## Gd2Si2O7 (C2/m), at 10 GPa
PBEsol results
V/N: 12 Å³ per atom
experiment: Gd2Si2O7 (P-1) at ambient pressure: volume 12.29 Å³/atom (diffraction)

## orthorhombic Cr₂AgF₇ (No. 74)
r2SCAN results
V/N: 14 Å³ per atom

## KInS2 (I4/mcm)
HSE06+D3 results
V/N: 24 Å³ per atom
experiment: KInS2 (C2/c): volume 27.91 Å³/atom (diffraction)

## TiSe2 (I41/amd)
r2SCAN+D3(BJ)-ATM results
V/N: 22 Å³ per atom
experiment: TiSe2 (P-3m1): volume 21.60 Å³/atom (diffraction)

## CsLaTe2 (R3m), -1.2% uniaxial strain along [11-20]
MACE-MPA-0+D3(BJ) (machine-learned potential) results
V/N: 42 Å³ per atom

## rhombohedral Ca₄N₂HBr (No. 166)
PBEsol+D3 results
V/N: 17 Å³ per atom

## rhombohedral Rh₃NiNa₃S₈ (No. 166)
r2SCAN results
V/N: 18 Å³ per atom

## tetragonal PdNb₂ (No. 140), (001) plane strained biaxially by -1.6%
optB86b-vdW results
V/N: 17 Å³ per atom

## orthorhombic barium hexafluorozirconate (No. 67), (001) plane strained biaxially by +1.5%
HSE06 results
V/N: 15 Å³ per atom
experiment: unstrained BaZrF6 (Cmme): volume 15.02 Å³/atom (293 K, diffraction)

## tetragonal GaNiPd (No. 129)
PBEsol results
V/N: 13 Å³ per atom

## TaRuB (Pmma)
r2SCAN results
V/N: 12 Å³ per atom

## tetragonal Ga₃Ru₂ (No. 139)
r2SCAN results
V/N: 14 Å³ per atom

## Nb2CoNi2Si4 (P3m1)
r2SCAN results
V/N: 14 Å³ per atom

## Zr3O (P6322)
r2SCAN results
V/N: 18 Å³ per atom
experiment: Zr3O (R-3c): volume 17.83 Å³/atom (diffraction)

## F (I4/m)
r2SCAN+D3(BJ) results
remark: doubtful: two programs disagree under rev-vdW-DF2
V/N: 14 Å³ per atom

## orthorhombic AlCd₂NaF₈ (No. 65)
r2SCAN results
V/N: 13 Å³ per atom

## hexagonal SnHf₄PN₂ (No. 187)
AM05 results
V/N: 15 Å³ per atom

## rhombohedral Pd₃Ca₂O₈ (No. 166)
r2SCAN results
V/N: 13 Å³ per atom

## tetragonal PdVTi (No. 129)
r2SCAN results
V/N: 15 Å³ per atom

## YNi2Cu10 (Fmmm)
r2SCAN results
V/N: 13 Å³ per atom

## TaAlCo4 (F-43m)
HSE06 results
V/N: 12 Å³ per atom

## rhombohedral Sn₂InCuO₆ (No. 146), -2% uniaxial deformation along [112̄0]
MACE-MPA-0 (machine-learned potential) results
V/N: 13 Å³ per atom

## orthorhombic arsenic dioxide (No. 53), at p = 3 GPa
vdW-DF-C09 results
V/N: 13 Å³ per atom
experiment: AsO2 (Pnma) at ambient pressure: volume 13.63 Å³/atom (diffraction)

## orthorhombic samarium orthoaluminate (No. 62)
r2SCAN0 results
V/N: 10 Å³ per atom
experiment: volume 10.46 Å³/atom (diffraction)